TiOF (space group P4/mmm) by r2SCAN meta-GGA → net moment 0.00 μB per atom
Al2TaNb (space group I4/mmm) by PET-OMAD-S (machine-learned potential) → volume 16.4 Å³ per atom
MgCs2H4 (space group I4/mmm) by r²SCAN+rVV10 → density 3.70 g/cm³, energy above competing phases 0 meV/atom, cohesive energy 2.18 eV/atom
AgCa2O3 (space group Immm) by r²SCAN+rVV10 → width of the clear window above the lowest plasmon 0.86 eV, width of the hyperbolic range of photon energy 1.95 eV, chroma C* 29, lightness L* 59, redness a* 16, yellowness b* 25
LiLa2FeO6 (space group R-3) by r²SCAN+U, at 0 K, by one route → spontaneous polarisation 0.0 μC/cm²
PdNaH2 (space group P4/mmm) by PET-OMAD, harmonic (on a structure that the potential relaxed and DFT didn't) → lowest optical phonon at Γ (negative if imaginary) by a learned potential 173 cm⁻¹, highest phonon at Γ without the LO shift by a learned potential 1409 cm⁻¹, lowest phonon among the waves that double the cell (negative if imaginary) by a learned potential 17 cm⁻¹, most imaginary phonon (negative, or 0 if there is none) by a learned potential 0 cm⁻¹, top of the phonon spectrum by a learned potential 1560 cm⁻¹, mean phonon frequency by a learned potential 517 cm⁻¹
KPF6 (potassium hexafluorophosphate) (space group R-3) by r²SCAN+rVV10 → static permittivity 4.5
GeSbAsO6 (space group P312) by r²SCAN+rVV10, calibrated → isomer shift of ¹²¹Sb -12.36 mm/s
CuBeF4 (space group P21/c) by PBEsol+U → static permittivity 5.1
SrGe4 (space group I4/mmm) by MACE-MPA-0 (machine-learned potential) → lowest optical phonon at the zone centre (negative if imaginary) 53.02 cm⁻¹
LaOI (space group P4/nmm) by rev-vdW-DF2 → computed band gap 3.18 eV [observed: optical gap = 4.82 eV (powder, diffuse reflectance edge)]
Y2Ba2S5 (space group C2/m) by GGA-PBE → density 3.83 g/cm³, energy above competing phases 85 meV/atom, cohesive energy 5.14 eV/atom
HfFe5 (space group F-43m), double counting: fixed, kelvin: 600 by PBEsol+DMFT at 600 K with a fixed double counting → magnetic ions' share of the states at the poorer edge of the gap by DMFT, taken as 0 if there is no gap or a wide band sets it 0.0 %
Zn2Sr2Sb3As (space group I4mm) by r²SCAN+rVV10 → energy above competing phases 26 meV/atom, states at Fermi level 0.11 per eV per atom
CaLaCoAlO6 (space group R3) by r²SCAN+U → net moment 0.00 μB per atom
Zn3CaO4 (space group Amm2), biaxial ε∥ = -2%, (010) plane by GGA-PBEsol → computed smallest direct gap 1.249 eV
GeSi3 (space group P3) by DFT-LDA → mean electron mass 0.25 electron masses
Be2Ni3Si4 (space group I-4m2) by r2SCAN meta-GGA → density 4.65 g/cm³, cohesive energy 4.79 eV/atom, states at Fermi level 0.319 per eV per atom
Ag2IrCl6 (space group R-3) by r²SCAN+rVV10 → volume 21.6 Å³ per atom
cubic BaSnO3 (space group Pm-3m) by PET-OMat-S (machine-learned potential) → volume 14.7 Å³ per atom [observed: volume = 13.87 Å³/atom (diffraction)]
MgGeN2 (magnesium germanium nitride) (space group R-3m) by HSE06@PBE → computed smallest direct gap 4.098 eV [observed: MgGeN2 (Pna21): band gap = 4.28 eV (film, optical transmittance)]
AlScN2 (space group P3m1), under 3 GPa by GGA-PBE → static permittivity 11.6
Ga2MgN2 (space group R-3m) by PBE0 → computed band gap 3.08 eV
Rh4SrRbAs4 (space group Cmmm) by r2SCAN meta-GGA → density 6.99 g/cm³, energy above competing phases 32 meV/atom, cohesive energy 4.35 eV/atom, states at Fermi level 0.46 per eV per atom
Cd3S2Se (space group I-4m2) by PBEsol+D3 → hole mass (harmonic mean over directions) 0.256 m_e
BiNaSe2 (space group R-3m) by r2SCAN meta-GGA → static permittivity 46.5
RaPb2Cl6 (space group Immm) by r²SCAN+rVV10 → lowest optical vibration 22 cm⁻¹, top vibration frequency 202 cm⁻¹
BGaP2 (space group P-4m2) by GGA-PBEsol → elastic Debye temperature 618.6 K
Li4I3Cl (space group Pm-3m) by PET-OMAD-S (machine-learned potential) → elastic Debye temperature 231.2 K
wurtzite cadmium telluride (space group P63mc), under 3 GPa by HSE06@PBE → computed band gap 1.60 eV [observed: CdTe (P63mc): band gap = 1.47 eV (film, UV-Vis absorption)]
orthorhombic lanthanum ferrite, double counting: following, kelvin: 600 by PBEsol+DMFT at 600 K, paramagnetic → paramagnet's gap by DMFT 2.9 eV, paramagnet's largest lasting local moment along one axis by DMFT 4.6 μB, largest instantaneous local moment along one axis by DMFT 4.68 μB
Co2IrMo (space group P4/mmm), using the TaIrCo2 cell parameters by GGA-PBEsol → density of states within about 0.2 eV of the Fermi level 0.888 states/eV per atom, mean Fermi velocity 2.814 10⁵ m/s, spin polarisation near the Fermi level 8.31 %, largest spin moment on one atom 0.426 μB